Calculated properties

According to GGA-PBEsol, AlSb (space group P42/mnm) has a heat of formation of -0.05 eV per atom. Experiment gives AlSb (F-43m) a formation enthalpy of -50.4 kJ/mol, or -0.2612 eV/atom (298 K, tabulated standard enthalpy).
At the r2SCAN+rVV10 level, monoclinic BaSbBr (space group P21/m, #11) shows a number of electrons in occupied 4p states per Br atom of 5.8 and a centre of gravity of the occupied Br 4p states with respect to the Fermi energy of -4.72 eV.
At the HSE level, orthoferrite EuFeO3 (space group Pnma, #62) shows a largest absolute integrated magnetization in any Eu atomic sphere of 5.90 Bohr magnetons and a largest absolute integrated magnetization in any Fe atomic sphere of 3.98 Bohr magnetons.
According to r²SCAN, Sr2InAlO5 (space group Cmc21) (at 600 K) has a median heat-carrier speed in the most thermally conductive direction of 2.2 km/s and a median relaxation time of heat-carrying phonons along the highest-κ direction of 1.7 ps.
At the r2SCAN with HSE06 band edges level, the scandium diboride/β-Ga2O3(100) metal-semiconductor junction (remark: this method failed its lab check) shows a Schottky barrier height for electrons of -0.05 eV and a Schottky barrier height for holes of 4.24 eV.
According to r²SCAN, tetragonal Hf4TaC5 (space group I4/m, #87) has a heat of formation of -1.09 eV per atom.
According to r²SCAN, tetragonal Sc2HfGa (space group P4/mmm, #123) has a computed band gap in the presence of spin-orbit coupling of 0.00 eV.
At the WC level, Mg4SSe2Te (space group Pmm2) (remark: without LO-TO splitting) shows a highest-frequency Γ mode without LO–TO splitting of 341 1/cm.
According to r²SCAN, monoclinic CsS2O4 (space group P21/c, #14) has a number of electrons in occupied 5p states per Cs atom of 6.0, a DOS-weighted average of E − E_VBM over occupied Cs 5p states of -6.12 eV, a number of electrons in occupied 3p states per S atom of 2.4, a DOS-weighted average of E − E_VBM over occupied S 3p states of -4.26 eV, a number of electrons in occupied 2p states per O atom of 4.8 and a DOS-weighted average of E − E_VBM over occupied O 2p states of -3.34 eV.
According to HSE06+D3(BJ), rhombohedral HfZrSnS6 (space group R3, #146) (at p = 0.5 GPa) has a lowest q = 0 optical phonon frequency ν_opt (minus sign if imaginary) of 52.20 1/cm.
At the r²SCAN level, the (010) surface of K2Cu(CO3)2 (space group Fdd2) (ending in O over O, half a plane of C and KO, from the bulk band edges) shows a surface ionisation energy of 6.06 eV.
At the LDA level, HfIn3N4 (space group Pm-3m) shows a heat of formation of -0.43 eV per atom.
According to rev-vdW-DF2, orthorhombic Ag2CoGeSe4 (space group Pmn21, #31) (uudd state) has a mean density of states in a window of roughly ±0.4 eV centred on EF of 0.460 states/eV per atom, a largest atomic spin magnetic moment of 1.935 Bohr magnetons and a ΔE with respect to the parallel-spin start of -18.72 meV per Co atom.
According to r2SCAN+U, triclinic Na3NiO3 (space group P-1, #2) has a computed band gap of 1.78 eV.
According to HSE, β-Hf2O(PO4)2 has a computed minimum direct band gap of 6.88 eV.
According to HSE06+BSE, trigonal Na2PtC6N6 (space group P-31m, #162) (+1.5% isotropic strain within the (0001) plane) has a first bright exciton energy EX of 5.410 eV and an index of refraction at 589 nm (excitons included) of 1.695. When unstrained Na2PtC6N6 (phase not stated) is measured, the refractive index is 1.568 (single crystal, middle principal value).
According to r²SCAN, Ta4CrMn3 (space group P4/mmm) has a shear modulus of 120 GPa, a Young's modulus of elasticity of 308 GPa, a Poisson ratio of 0.29, a theoretical density of 13.7 g/cm^3, a bulk modulus of elasticity of 240 GPa and a universal anisotropy factor AU of 0.35.
According to r²SCAN, tetragonal Mn2Pd9Te (space group P4/mmm, #123) has a ρλ product along the least favorable axis of 17.5 ×10⁻¹⁶ Ω m² and a spin polarization of the current of 32 %.
At the r2SCAN+rVV10 and r2SCAN level, monoclinic CdBeTe2 (space group Cm, #8) (remark: signs depend on the cell's orientation) shows a piezo constant e31 of -0.03 C/m², a piezo constant e32 of -0.03 C/m², a piezo constant e33 of 0.00 C/m² and a piezo constant e35 of -0.04 C/m².
At the HSE level, tetragonal CuIn2AsTe2 (space group I-4m2, #119) shows a heat of formation of -0.40 eV per atom.
At the HSE level, a magnesium atom occupying a sodium lattice site (Mg_Na) in hexagonal Na3As (space group P63/mmc, #194) (site multiplicity 2, Wyckoff letter b, coordinates 0, 0, 0.25) shows a donor level (0/+1) above Ev of 0.74 eV and a donor level (0/+1) below Ec of 0.00 eV.
According to HSE, N on O's site next to a vacancy of O in HfSiO4 (space group I41/amd) (remark: the host may rearrange around N_O–v_O(+7); N_O–v_O(+7) may not be converged; the host may rearrange around N_O–v_O(+6); N_O–v_O(+6) may not be converged) has a transition level (+6/+7) above Ev of 0.24 eV and a transition level (+6/+7) below Ec of 7.01 eV.
According to r²SCAN, FeCoAs4 (space group P2/m) (remark: metallic, and in good metals electrons carry most of the heat) has a B/G of 1.23, a longitudinal acoustic velocity of 6.11 km/s, a shear-wave speed cs of 3.82 km/s, a Debye-averaged speed of sound of 4.20 km/s, a characteristic Debye temperature Θ of 504 K and a lower limit of lattice thermal conductivity of 1.2 W/mK.
According to r²SCAN, trigonal La7YCo3 (space group P3m1, #156) has a μ_0M_s of 0.016 T and an electron spin polarisation at εF of 2 %.
According to r²SCAN, rhombohedral Ba2IrPdGa6 (space group R-3m, #166) has a wavelength of the reflectance dip of 660 nm and a R at the reflectance dip of 50 %.
At the r2SCAN+rVV10 level, monoclinic PtGeSe4 (space group C2/m, #12) shows a heat of formation of -0.37 eV per atom.
At the r²SCAN level, the zirconium–vacancy complex (Zr_La–Vac_La) in hexagonal La2O3 (space group P-3m1, #164) (remark: the host may rearrange around Zr_La–v_La(-4); Zr_La–v_La(-4) may not be converged) shows a transition level (-4/-3) above Ev of 4.37 eV.
At the r2SCAN+rVV10 shifted to the HSE06 gap level, rhombohedral K2Na2HgP2 (space group R-3m, #166) shows a computed offset of the absorption onset above the band gap of 0.41 eV, a direct-transition absorption onset at α = 10 × 10⁴ cm⁻¹ of 2.64 eV, a direct absorption coefficient at 589 nm of 1.0 per μm and an ideal solar cell efficiency for a 0.5 μm thick absorber with direct absorption only of 18.9 %.
At the r2SCAN+rVV10 level, monoclinic Rb6Au2H3Br (space group C2/m, #12) shows an E_above_hull of 30 meV/atom, a cohesive energy of the solid of 2.28 eV per atom, a theoretical density of 4.35 g/cm^3 and a ΔEf with SOC of -0.512 eV per atom.
At the r2SCAN+rVV10 level, monoclinic C12H8N2O4Se (space group C2/c, #15) shows a ΔE(VB1–VB2) of 0.14 eV.
At the r²SCAN level, tetragonal Cu2AlBS4 (space group I-4, #82) (evaluated at temperature T = 300 K) shows a 50% quantile of the κL-weighted phonon frequency distribution of 42 1/cm and a 90% quantile of the κL-weighted phonon frequency distribution of 76 1/cm.
According to r²SCAN, orthorhombic Cs3PdPb4 (space group Pmmn, #59) has a number of electrons in occupied 5p states per Cs atom of 6.0, a centre of gravity of the occupied Cs 5p states with respect to the Fermi energy of -9.98 eV, a number of electrons in occupied 4d states per Pd atom of 9.4, a centre of gravity of the occupied Pd 4d states with respect to the Fermi energy of -2.30 eV, a number of electrons in occupied 6s states per Pb atom of 1.7 and a centre of gravity of the occupied Pb 6s states with respect to the Fermi energy of -7.95 eV.